Computed values

Formula  Space group  System  Theory  Result  experiment
ScTiFe4  F-43m  double counting: fixed, kelvin: 600  PBEsol+DMFT at 600 K with a fixed double counting, paramagnetic  paramagnet's gap by DMFT 0.0 eV; mass enhancement by DMFT 2.2; electronic heat capacity coefficient γ by DMFT, per formula unit 41.2 mJ/(mol K²); paramagnet's largest lasting local moment along one axis by DMFT 0.9 μB; largest instantaneous local moment along one axis by DMFT 2.03 μB  -
Ni3 Si1 V2  P6₃/mmc, no. 194  -  r2SCAN meta-GGA  shear modulus 121 GPa; Young's modulus 306 GPa  -
I6 Mn1 Rb2  I4/m, no. 87  -  r2SCAN+rVV10  volume 38 Å³/atom  -
Fe9 Ir7  Pm-3m, no. 221  double counting: fixed, kelvin: 600  PBEsol+DMFT at 600 K with a fixed double counting  magnetic ions' share of the states at the poorer edge of the gap by DMFT, taken as 0 if there is no gap or a wide band sets it 0.0 %  -
AlB2-type hafnium diboride  P6/mmm, no. 191  -  r2SCAN meta-GGA  volume 10 Å³/atom  volume = 9.90 Å³/atom (diffraction)
TlReO₄ (thallium perrhenate)  P2₁3, no. 198  -  r2SCAN, of the electrons alone, at long wavelengths  refractive index 1.816; birefringence 0.000  -
Cr1 F6 Nb1  I4/mmm, no. 139  -  r2SCAN+U  formation energy -3.0 eV/atom  -
Au1 I3 Li2  C222, no. 21  -  r2SCAN+rVV10  volume 33 Å³/atom  -
Fe3 Ge1  I4/mmm, no. 139  -  r2SCAN meta-GGA  volume 12 Å³/atom  Fe3 Ge1 (P63/mmc): volume = 12.21 Å³/atom (diffraction)
Zr3Be5Zn  Cm  -  r2SCAN meta-GGA  magnetic moment 0.0 μB/atom  -
Ca2 F7 Lu1  Aem2, no. 39  -  r2SCAN meta-GGA  density 5.12 g/cm³; energy above competing phases 16 meV/atom; cohesive energy 5.75 eV/atom  -
Al1 Br2 Ga1 I2  Fmm2, no. 42  -  r2SCAN+D4  density 3.76 g/cm³; energy above competing phases 27 meV/atom  -
As4 Nb5 Pd4  I4/m, no. 87  -  r2SCAN meta-GGA  magnetic moment 0.0 μB/atom  -
Al1 Te3 Y1  I-4m2, no. 119  -  rev-vdW-DF2  density 4.94 g/cm³; energy above competing phases 95 meV/atom  -
Br1 Cl3 Pb1  C2/m, no. 12  -  G0W0 from r2SCAN, before the exciton  calculated band gap by G0W0, before the exciton 4.26 eV  -
B2 Ir3 Sc1  P6/mmm, no. 191  -  DFT (PBE)  density 13.64 g/cm³; energy above competing phases 2 meV/atom; cohesive energy 7.05 eV/atom; states at Fermi level 0.18 per eV per atom  -
Lu (lutetium)  P6₃/mmc, no. 194  -  DFT (PBEsol)  density of states within about 0.2 eV of the Fermi level 1.633 states/eV per atom; mean Fermi velocity 3.161 10⁵ m/s; shear modulus (Hill average) 35.48 GPa; Young's modulus (Hill average) 86.40 GPa; elastic constant C11 99.53 GPa; elastic constant C12 30.14 GPa  shear modulus = 27.1 GPa (hcp, 300 K), Young's modulus = 68.4 GPa (hcp, 300 K), C11 = 86.23 GPa (single crystal, ultrasonic), C12 = 32 GPa (hcp, single crystal, 300 K)
zincblende boron nitride  -  ε_biax = -1.5% in the (001) plane  DFT (PBEsol)  lowest optical phonon at the zone centre (negative if imaginary) 1071 cm⁻¹; mean lattice thermal conductivity at 300 K 1009 W/(m K); lattice thermal conductivity across the c axis at 300 K 1007 W/(m K); lattice thermal conductivity along the c axis at 300 K 1014 W/(m K); mean lattice thermal conductivity at 300 K with a single isotope of each element 2097 W/(m K)  unstrained BN (cubic, F-43m): thermal conductivity = 600 W/(m K) (300 K), thermal conductivity = 6 W/(cm K) (polycrystal); unstrained BN (zinc blende, F-43m): thermal conductivity = 7.4 W/(cm K) (300 K, highest experimentally achieved)
Cd2 Fe1 O4  P2₁/c, no. 14  -  r2SCAN+U  formation energy -1.3 eV/atom  -
Ga1 H1 Sn1 Sr1  P3m1, no. 156  ε_biax = +1.6% in the (0001) plane  DFT (PBE)  volume 23 Å³/atom  unstrained Ga1 H1 Sn1 Sr1 (P3m1): volume = 22.59 Å³/atom (diffraction)
InSe (indium monoselenide)  -  two-dimensional crystal, isotropic in-plane strain of +1%  vdW-DF-cx  ionization potential 6.1 eV  -
BaSi (barium monosilicide)  Cmcm, no. 63  -  DFT (PBEsol)  volume 30 Å³/atom  volume = 30.97 Å³/atom (diffraction)
Cu5 Mo1  R-3c, no. 167  -  DFT (PBEsol)  volume 12 Å³/atom  -
SrGeTeO6  P312  -  r2SCAN+rVV10  density 5.31 g/cm³; energy above competing phases -54 meV/atom; cohesive energy 4.88 eV/atom  -